Calculated properties

PbSe2Sr in R-3m was studied in HSE06, where its theoretical direct band gap equals 2.138 eV and its hole effective mass (harmonic mean over directions) equals 0.355 mₑ.

Within GW (G₀W₀@r2SCAN), rutile-type F2V is found to have a theoretical band gap Eg of 4.6 eV.

NbRhRuTa in I-4m2 was studied in r2SCAN, where its occupation n_4d per Rh atom equals 8.2 and its rhodium 4d band centre (filled states only, Fermi level at zero) equals -3.21 eV.

Within r2SCAN+U, F6NiRbSc in Imma is found to have a mean atoms-in-molecules (AIM) basin volume for Rb of 30.5 Å³, a mean atoms-in-molecules (AIM) basin volume for Ni of 8.7 Å³, a mean atoms-in-molecules (AIM) basin volume for Sc of 8.0 Å³ and a mean atoms-in-molecules (AIM) basin volume for F of 15.7 Å³.

Mg on Sc's site in orthorhombic LaScO3 in Pnma (in the growth that favours it most) was studied in r2SCAN with HSE06 band edges, where its defect formation energy at the valence band maximum (q = +1) equals 1.08 eV, its defect formation energy at the valence band maximum (q = 0) equals 1.63 eV and its defect formation energy at the valence band maximum (q = -1) equals 2.19 eV.

a NiPRh(1 0 0) slab in P4/nmm (film 6.9 angstroms in thickness) was studied in r2SCAN+rVV10, where its WF equals 5.0 eV.

Ag2AuBr6Pd in P1 was studied in r2SCAN+rVV10, where its electron DOS mass mde equals 7.1 mₑ, its effective conduction band density of states (300 K) equals 4.7e+20 cm^-3, its CB1–CB2 separation within the CBM spin channel equals 0.38 eV, its effective hole mass equals 9.0 mₑ, its mdh* equals 8.1 mₑ and its effective density of states in the valence band at 300 K equals 5.7e+20 cm^-3.

Within LDA, the point defect Cd_Si (site 2 of 2) in O2Si in Ibam (Cd doping level: 16.7%) is found to have a total magnetization of the cell of 2 μB and a maximum site-projected spin moment of 0.433 μB.

Within r2SCAN, Sr4PtZr3O12 in P-1 is found to have an elastic constant C11 of 270 GPa, an elastic constant C12 of 131 GPa, an elastic constant C13 of 104 GPa, an elastic constant C22 of 261 GPa, an elastic constant C23 of 94.1 GPa and an elastic constant C33 of 312 GPa.

Within HSE06, Na2YIrO6 in P21/c is found to have a theoretical band gap Eg of 0.6 eV.

AsI3Pb6Sb2 in C2/m was studied in HSE06, where its theoretical band gap Eg equals 0.0 eV.

C7H5BrO3 in P-1 was studied in r2SCAN+rVV10, where its mean atoms-in-molecules (AIM) basin volume for C equals 9.1 Å³, its mean atoms-in-molecules (AIM) basin volume for H equals 4.6 Å³, its mean atoms-in-molecules (AIM) basin volume for O equals 17.0 Å³ and its mean atoms-in-molecules (AIM) basin volume for Br equals 36.1 Å³.

CFeN2 in P6_3/mmc was studied in r2SCAN+U and HSE06, where its highest polar LO phonon frequency equals 2227 1/cm.

AsCuO4Pb in P-1 was studied in r2SCAN+rVV10, where its elastic shear modulus equals 21 GPa and its Young modulus equals 54 GPa.

an In2S3SeZn(0 0 1) slab in P2/m (Se termination above S, from the bulk band edges) was studied in r2SCAN+rVV10, where its CBM depth below vacuum equals 4.9 eV.

Within r2SCAN+rVV10, AsP2Sb in Cm (temp. 600 K) is found to have a median group velocity vg of the heat carriers in the direction of maximum thermal conductivity of 2.1 km/s and a median lifetime of heat-carrying phonons along the direction of highest thermal conductivity of 9.6 ps.

Fm-3m Ar(110) on R-3 CaSnF6(11-20), fit 2 was studied in r2SCAN+rVV10, where its work of interfacial separation equals 0.138 J m⁻², its smallest cross-interface atomic separation equals 3.02 Å and its interface dipole Δ equals -0.149 eV.

Within HSE06+SOC, holes in BaCaMgPSb in Cmc2_1 is found to have a thermoelectric power (TEP) at 600 K with doping of 1e+18 per cubic centimetre of 585 μV/K, a thermoelectric power (TEP) at 600 K with doping of 1e+19 per cubic centimetre of 388 μV/K, a thermoelectric power (TEP) at 600 K with doping of 1e+20 per cubic centimetre of 198 μV/K and a thermoelectric power (TEP) at 600 K with doping of 1e+21 per cubic centimetre of 69 μV/K.

Within r2SCAN+rVV10, PbPoSn2Te2 in I4/mmm is found to have a bulk modulus of 45 GPa.

Within r2SCAN, Rh2Se3 in Pbcn is found to have a Pugh ratio (K/G) of 1.99, a longitudinal speed of sound of 5.28 km/s, a vt of 2.89 km/s, a Debye sound velocity vD of 3.23 km/s, a Debye temperature of 364 K and a κL,min of 0.89 W/m·K.

Within r2SCAN, a B4Mg3O(01-15) slab in R-3m is found to have a WF of 3.5 eV.

Within r2SCAN+U, Cu3Fe4MgO12 in Im-3 is found to have a logarithmic derivative of the magnetic moment with respect to volume of 0.20 and a bulk modulus of 202 GPa.

Within r2SCAN, Au4InY2Zn in P4/mmm is found to have a formation enthalpy of -0.7 eV/atom.

clinopyroxene NaO6Si2Ti was studied in r2SCAN, where its D_calc equals 3.38 g/cm3, its formation energy ΔEcp relative to the most competing phases equals -15 meV atom⁻¹ and its cohesive energy Ec equals 6.17 eV/atom.

Within r2SCAN+SOC, holes in In2TeSe in P-6m2 (remark: The undoped crystal's own electrons and holes change the coefficient by 10 μV/K or more up to 10¹⁸ per cm³ at 600 K and up to 10¹⁹ at 900 K, and the second set's often at heavier doping and lower temperature too. Those values, of which some even have their sign reversed, hang on the gap, and on giving electrons and holes the same relaxation time. r2SCAN usually makes a gap too narrow. HSE06 gives these bands a gap of 0.59 eV) is found to have a thermoelectric power (TEP) at 600 K with doping of 1e+18 per cubic centimetre of 305 μV/K, a thermoelectric power (TEP) at 600 K with doping of 1e+19 per cubic centimetre of 272 μV/K and a thermoelectric power (TEP) at 600 K with doping of 1e+20 per cubic centimetre of 110 μV/K.

Within r2SCAN, CGeLaMn2 in Cmcm is found to have a net magnetization of 0.0 μB/atom.

Within revPBE, cubic GaP is found to have a theoretical minimum direct band gap of 1.52 eV. In the lab, GaP (F-43m) shows a smallest direct gap of 2.78 eV (E0 end point of the alloy series).

C12H6Li2O4 in P2_1/c was studied in r2SCAN+rVV10 and r2SCAN, where its mean longitudinal optical phonon energy equals 69 meV.

Within r2SCAN, CuPdTi4 in Cmmm is found to have a partial DOS of Ti 3d states at EF per eV and Ti atom of 0.61, a partial DOS of Pd 4d states at EF per eV and Pd atom of 0.34 and a partial DOS of Cu 3d states at EF per eV and Cu atom of 0.069.

RuIr11 in Cmmm was studied in r2SCAN, where its theoretical band gap Eg equals 0.0 eV.

PdNbI6 in C2/m was studied in r2SCAN+rVV10 shifted to the HSE06 gap, where its theoretical energy difference ΔE (absorption onset minus band gap) equals 0.05 eV, its threshold energy for direct absorption of 10 per micrometer equals 1.97 eV, its coefficient of direct absorption for 589 nm light equals 15 per μm and its ideal PCE at 0.5 μm absorber thickness (direct transitions only) equals 30.5 %.

Within AM05, YMnTiSn2 in I-4m2 (remark: doubtful: it includes the strain energy of another functional's geometry) is found to have a formation enthalpy of -0.3 eV/atom.